Computed values

| formula | space group | case | experimental value | functional | remark | conduction-band effective mass [m_0] |
|---|---|---|---|---|---|---|
| AgIn5S8 | F-43m | - | AgIn5S8 (alloy, Fd-3m): electron mass 0.2 m_e (fit to temperature-dependent Hall data) | r²SCAN | - | 0.13 |
| Cl2HY | P6_3/mmc | +1% uniaxial strain along [1-100] | - | HSE06+D3(BJ) | doubtful: the result may have an error that comes from the set-up or the analysis | 0.97 |